Simulation summary

KTlPb2Cl6 (R3), +3% biaxial strain in the (10-10) plane
functional: DFT (PBEsol)
static permittivity: 19.5

SrCaGe (Pnma)
functional: DFT (r2SCAN)
static permittivity: 24.4

AlRhO3 (P63/mmc)
functional: DFT (r2SCAN)
static permittivity: 10.1

La2YTl3S3TeSe2 (P1)
functional: DFT (PBEsol)
static permittivity: 22.0

Li2GeF6 (P321)
functional: DFT (r2SCAN)
static permittivity: 6.3

SrAgInF6 (P42nm)
functional: DFT (r2SCAN)
remark: has imaginary modes
static permittivity: 7.7

SrAg2(CO3)2 (P-3)
functional: r2SCAN and r2SCAN+rVV10
static permittivity: 6.9

Gd3FeAlS7 (P63)
functional: r2SCAN and HSE06
static permittivity: 16.1

scheelite-type calcium molybdate
functional: PBE+U
static permittivity: 12.4
experiment: static permittivity = 10.79

Sn4OF6 (P212121)
functional: DFT (r2SCAN)
static permittivity: 12.3

BeO (P42/mnm)
functional: DFT (r2SCAN)
static permittivity: 6.8
experiment: BeO (P63mc): static permittivity = 6.8 (ceramic)

SrGe3S4 (Pm)
functional: DFT (r2SCAN)
static permittivity: 22.8

CsMg4PAs2 (P4/mmm), -2% biaxial strain in the (100) plane
functional: DFT (r2SCAN)
static permittivity: 11.5

NdSbO4 (P21/c)
functional: DFT (r2SCAN)
static permittivity: 14.9

BaSrLuBiO6 (Pc)
functional: DFT (r2SCAN)
static permittivity: 20.2

Ba2GeSe4 (Ama2), ε_biax = -1.6% in the (001) plane
functional: DFT (r2SCAN)
static permittivity: 10.9

SrKTlO2 (C2/m)
functional: r2SCAN+D3(BJ)
static permittivity: 11.7

BaPdO3 (P63mc)
functional: DFT (PBEsol)
static permittivity: 15.0

KBaFeO3 (Cmce)
functional: r2SCAN+U and HSE06
static permittivity: 14.5

Li2BiSbSe4 (P2/m), in the Li2BiSbS4 lattice
functional: DFT (r2SCAN)
remark: doubtful
static permittivity: 70.4

Cu2MgRh4S8 (R-3m)
functional: DFT (r2SCAN)
static permittivity: 21.1

ferrous pyrophosphate (P-1)
functional: PBEsol+U
static permittivity: 10.9

Ag2SnSeS2 (Cmc21)
functional: r2SCAN and r2SCAN+rVV10
static permittivity: 11.6

Sr2InTaO6 (C2/m)
functional: DFT (r2SCAN)
static permittivity: 24.5

vanadium(V) oxide (Cmcm)
functional: r2SCAN and r2SCAN+rVV10
static permittivity: 12.4
experiment: V2O5 (Pmmn): static permittivity = 14

GeVO4 (I41md)
functional: r2SCAN+U and HSE06
static permittivity: 36.4

spinel Lu2MgSe4
functional: r2SCAN and r2SCAN+rVV10
static permittivity: 11.9

ditellurium pentoxide (P21)
functional: DFT (r2SCAN)
static permittivity: 14.0

rock-salt MnO (Fm-3m)
functional: r2SCAN+U and HSE06
static permittivity: 20.7
experiment: static permittivity = 20.6 (antiferromagnetic, rhombohedrally distorted rocksalt, single crystal, 5 K, far-infrared reflectivity)

LaPbSbO6 (P312)
functional: DFT (PBEsol)
static permittivity: 16.1

beta-pentalithium aluminate
functional: DFT (r2SCAN)
static permittivity: 7.0

Zn4InGaO7 (P63/mmc), ε_biax = -2.4% in the (0001) plane
functional: DFT (PBEsol)
remark: doubtful
static permittivity: 10.8